DFT results

formula, space group, system, functional, remark, result, experiment
monoclinic Fe-Co-Pt-Ni compound FeCoPt3Ni4, "Cm, No. 8", -, HSE06 hybrid DFT, -, density of states within about 0.4 eV of the Fermi level 0.302 states/eV per atom; spin polarisation near the Fermi level -27.08 %; largest spin moment on one atom 3.628 μB; energy of mixing from Co2Pt3Ni4 and Fe2Pt3Ni4 in the C2/m structure -15.53 meV/atom, -
Li2Pt3P, P4332, (111) surface, r2SCAN meta-GGA, "on the Li2Pt3P side of (111), O next to Li, H to Pt", barrier to splitting adsorbed H2O in r2SCAN 0.16 eV, -
monoclinic ScVO8Se2, "P21/c, No. 14", "O monovacancy (v_O), on the 4e position, fractional coordinates 0.5, 0.57, 0.97", DD-RSH-CAM, -, transition level above valence band (+2/+1) 2.31 eV; transition level below conduction band (+2/+1) 3.44 eV; transition level above valence band (+1/0) 3.50 eV; transition level below conduction band (+1/0) 2.25 eV; transition level above valence band (0/-1) 3.75 eV; transition level below conduction band (0/-1) 2.00 eV, -
monoclinic CeHCl5, "C2/c, No. 15", -, r2SCAN+rVV10, -, electron mass within layers 43 m_e; electron density of states mass 45 m_e; effective density of conduction states at 300 K 7.5e+21 per cm³; distance to the next conduction band 0.00 eV; hole mass 5.9 m_e; hole mass within layers 4.9 m_e, -
orthorhombic Th-Co-Au compound Th2Co2Au, "Cmmm, No. 65", -, r2SCAN meta-GGA, -, highest NQR line (Th) 178 MHz; field gradient Vzz (Co) -6.23 ×10²¹ V/m²; field gradient's asymmetry (Co) 0.75, -
orthorhombic K2O (potassium oxide), "Pnma, No. 62", -, r2SCAN meta-GGA, -, volume 20 Å³ per atom, K2O (Fm-3m): volume = 22.22 Å³/atom (diffraction)
Rb2K3InPb8, R-3m, -, HSE06 hybrid DFT, -, calculated least direct gap 0.34 eV; calculated band gap with spin-orbit coupling 0.43 eV; calculated least direct gap with spin-orbit coupling 0.45 eV, -
orthorhombic K-Au compound KAu, "Cmcm, No. 63", -, DFT (PBEsol), -, volume 31 Å³ per atom, -
tetragonal NaCdScF6 (sodium cadmium scandium fluoride), "P42nm, No. 102", -, r2SCAN shifted to the HSE06 gap, -, refractive index at long wavelengths 1.46; electronic permittivity 2.14; refractive index at 589 nm 1.47; birefringence at long wavelengths 0.026; birefringence at 589 nm 0.027; Abbe number 76, -
monoclinic Li2DyTmSe4 (lithium dysprosium thulium selenide), "P2/m, No. 10", -, r2SCAN meta-GGA, 4f levels left out, energy above hull 1 meV/atom; density 6.03 g/cm³, -
HfV2O6, Cm, -, r2SCAN+U and HSE06, -, static dielectric constant 26, -
rhombohedral Li4Sc3US8 (lithium scandium uranium sulfide), "R-3m, No. 166", -, r2SCAN meta-GGA, -, net magnetic moment 0.2 μB per atom, -
hexagonal CaZnGe (calcium zinc germanide), "P63/mmc, No. 194", holes, HSE06 with spin–orbit coupling, -, highest power factor over relaxation time (300 K) 2.4 ×10¹⁰ W/(m K² s); highest power factor over relaxation time (600 K) 7.8 ×10¹⁰ W/(m K² s); highest power factor over relaxation time (900 K) 14 ×10¹⁰ W/(m K² s), -
orthorhombic FrGaP (francium gallium phosphide), "Immm, No. 71", -, r2SCAN+rVV10, -, mean Bader charge (Fr) 0.74 e; mean Bader charge (Ga) 0.39 e; mean Bader charge (P) -1.13 e, -
monoclinic Mo4Nd2TlLiO16, "C2/c, No. 15", Li monovacancy (V_Li), r2SCAN with HSE06 band edges, further charges may be stable; 4f levels left out, transition level above valence band (0/-1) 0.98 eV; transition level below conduction band (0/-1) 2.83 eV, -
B2 AlRu, -, single hafnium impurity atom, r2SCAN meta-GGA, it replaces Al; with a chemical potential of -1.42 eV for the replaced atom, heat of solution from its element -1.75 eV, -